Simulation summary

| Formula | Space group | System | measured | Method | Remark | Result |
|---|---|---|---|---|---|---|
| tetragonal TiPt8 | I4/mmm | uniaxially strained by -3% along [110] | unstrained TiPt8 (I4/mmm): volume 14.96 Å³/atom (diffraction) | GFN1-xTB (tight binding) | - | volume per atom 16.8 Å3/atom |
| tetragonal Sr2ZnN2 | I4/mmm | mobile holes (h⁺) | - | HSE06 with spin–orbit coupling | - | maximum PF/τ at room temperature 15 ×10¹⁰ W/(m K² s); maximum PF/τ at 600 K 34 ×10¹⁰ W/(m K² s); maximum PF/τ at 900 K 50 ×10¹⁰ W/(m K² s) |
| NiPd4Zn | P4/mmm | - | - | DFT-r2SCAN | - | minimum Ni–Pd interatomic distance 2.56 Å; minimum Pd–Zn interatomic distance 2.59 Å |
| orthorhombic (NH4)2VOF4 | Pna21 | - | - | r2SCAN+U+rVV10 and HSE06 | - | C44 22.0 GPa; C55 15.8 GPa; C66 24.6 GPa |
| Zr substituting for Ti at the TiSi(111)/Si(001) interface | - | 1.12×10¹⁴ cm⁻² | - | DFT-r2SCAN | an idealized interface; this method failed its lab check | interfacial segregation energy relative to bulk TiSi -0.42 eV; electron barrier change due to interface doping, ΦBn(doped) − ΦBn(clean) -0.01 eV |
| hexagonal Y3RuGa3Sn2 | P-62m | - | - | DFT-r2SCAN | - | electric field gradient (EFG) Vzz at gallium nuclei -12.0 ×10²¹ V/m²; η of the EFG at Ga 0.04; absolute value of eQV_zz/h at the gallium nucleus 49.6 MHz; highest Ga NQR frequency 24.8 MHz; electric field gradient (EFG) Vzz at tin nuclei -15.2 ×10²¹ V/m²; η of the EFG at Sn 0.00 |
| monoclinic Ge(OH)Cl | C2/m | - | - | an optimally tuned hybrid (PBE-based, with a spin-orbit correction) | - | theoretical difference between the minimum direct gap and the fundamental gap with the optimally tuned hybrid functional 0.02 eV |
| tetragonal La2MgPd2 | P4/mbm | (100)-oriented surface | - | DFT-r2SCAN | - | specific surface energy 0.96 J/m^2 |